Simulation summary

When the point defect Al_Sc in ScF3 [Pm-3m] (defect formation energy minimized over growth conditions) is calculated with r2SCAN with HSE06 band edges, the formation energy with Fermi level at valence band top (charge +1) is -1.83 eV and the formation energy with Fermi level at valence band top (charge 0) is 0.32 eV.
We ran r2SCAN+D3(BJ) on TiMg2O4 [C2/m] (at the lattice parameters of Mg2HfO4) (remark: without LO-TO splitting) and found that its highest zone-center phonon frequency is 663 cm-1. Experiment gives unstrained TiMg2O4 (alloy, Fd-3m) a highest zone-centre phonon of 728 cm⁻¹ (Raman spectroscopy).
When ordered LaSn0.5Si0.5 [P2_1/m] is calculated with r2SCAN, the resistivity times mean free path along worst axis is 76.3 ×10⁻¹⁶ Ω m².
We ran r2SCAN + spin-orbit coupling on holes in Y2TeS2 [Immm] and found that its highest power factor over relaxation time (300 K) is 18 ×10¹⁰ W/(m K² s), its highest power factor over relaxation time (600 K) is 34 ×10¹⁰ W/(m K² s) and its highest power factor over relaxation time (900 K) is 39 ×10¹⁰ W/(m K² s).
When Mg5CaSe6 [C2/m] (T/K = 300) is calculated with r2SCAN, the median free path (heat carriers) is 20 nm, the median speed (heat carriers) is 2.8 km/s and the median lifetime (heat carriers) is 6.8 ps.
When Ni6Zr3P5 [Pmmn] is calculated with r2SCAN, the states at the Fermi level per eV per atom of its element (Zr 4d) is 0.67, the states at the Fermi level per eV per atom of its element (Ni 3d) is 0.45 and the states at the Fermi level per eV per atom of its element (P 3p) is 0.20.
We ran r2SCAN+rVV10 on C14H15O22S4Sc3 [P-1] and found that its nearest neighbours (H–O) is 0.97 Å, its nearest neighbours (H–C) is 1.08 Å, its nearest neighbours (C–O) is 1.26 Å, its nearest neighbours (C–C) is 1.39 Å, its nearest neighbours (O–S) is 1.44 Å and its nearest neighbours (Sc–O) is 2.01 Å.
When Sr4Na2N [I4_1/amd] is calculated with r2SCAN, the spin polarisation of the current, negative for the minority spin is 0.00 %, the lowest plasma frequency of any direction is 1.97 eV, the highest plasma frequency of any direction is 2.47 eV, the resistivity times mean free path is 35.9 10⁻¹⁶ Ω m², the resistivity times mean free path, along the best axis is 31.0 10⁻¹⁶ Ω m² and the resistivity times mean free path, along the worst axis is 52.3 10⁻¹⁶ Ω m².
When GaNaO2 [I-42d] (-2% (100) biaxial strain) is calculated with r2SCAN, the lowest optical phonon at the zone centre (negative if imaginary) is 150.9 cm⁻¹, the mean electronic relative permittivity is 2.959 and the long-wavelength refractive index (mean over directions) is 1.720.
When Co2SiO4 [Fd-3m] is calculated with r2SCAN+U shifted to the HSE06 gap, the refractive index at long wavelengths is 1.90, the electronic permittivity is 3.62, the refractive index at 589 nm is 1.94, the Abbe number is 37, the onset of direct absorption at 1 per μm is 4.06 eV and the calculated onset above band gap is 0.43 eV. In experiments on Co2SiO4 (beta (modified spinel), Imma), the refractive index is 1.91 (at 589 nm, least principal value).
When Zn4Ni5Mn [P4/mmm] is calculated with r2SCAN, the width of hyperbolic range is 0.00 eV and the mean interband ε2 from 800 to 2500 nm is 26.
When NaScH2P2O8 [Cc] is calculated with r2SCAN, the nearest neighbours (H–O) is 0.97 Å, the nearest neighbours (P–O) is 1.51 Å, the nearest neighbours (Sc–O) is 2.00 Å and the nearest neighbours (Na–O) is 2.33 Å.
When SrPd2GaSb [P4/nmm] is calculated with r2SCAN, the calculated band gap is 0.00 eV.
We ran r2SCAN on Na3B6O10Cl [P2_12_12_1] and found that its hydrostatic bulk modulus is 38.0 GPa.
When O vacancy in CaBi2O4 [C2/c] (site 8f at 0.1 0.06 0.28) is calculated with DD-RSH-CAM (remark: further charges may be stable), the transition level above valence band (+2/+1) is 3.13 eV, the transition level below conduction band (+2/+1) is 1.45 eV, the transition level above valence band (+1/0) is 3.19 eV and the transition level below conduction band (+1/0) is 1.38 eV.
We ran r2SCAN+rVV10 on C15H9ClN4O [P-1] and found that its nearest neighbours (C–Cl) is 1.74 Å.
We ran r2SCAN on SnInRh3S2 [R-3m] and found that its width of hyperbolic range is 0.00 eV and its mean interband ε2 from 800 to 2500 nm is 26.
We ran r2SCAN + spin-orbit coupling on UO2F2 [R-3m] and found that its r2SCAN gap with the coupling is 2.17 eV.
We ran PBEsol on a thin (100)-oriented layer of Ga2AuPdCa (thickness ≈ 8 Å, indices referred to the ordered cell, Ag substituted for the outermost Au) and found that its density of states within about 0.2 eV of the Fermi level is 0.638 states/eV per atom.
We ran r2SCAN on TaGe [P2_13] and found that its formation energy is -0.32 eV/atom.
When ordered In0.6Ga0.2Al0.2As [Imm2] is calculated with r2SCAN, the volume is 26.1 Å³/atom.
We ran HSE06 + spin-orbit coupling on hole transport in AlBaH5 [Pna2_1] and found that its Seebeck coefficient at 900 K (doping 1e+18 per cm³) is 656 μV/K, its Seebeck coefficient at 900 K (doping 1e+19 per cm³) is 458 μV/K, its Seebeck coefficient at 900 K (doping 1e+20 per cm³) is 264 μV/K and its Seebeck coefficient at 900 K (doping 1e+21 per cm³) is 93 μV/K.
When TaAuLi2Te4 [C2/m] is calculated with r2SCAN, the largest atomic moment is 0.79 μB, the magnetisation is 0.00 T and the size of the spin polarisation at Fermi level is 0.00 %.
When alpha-VNaO3 is calculated with r2SCAN, the bulk over shear modulus is 1.78, the longitudinal sound speed is 4.68 km/s, the transverse sound speed is 2.65 km/s, the mean sound speed is 2.95 km/s, the Debye temperature is 366 K and the minimum lattice thermal conductivity is 0.96 W/(m K).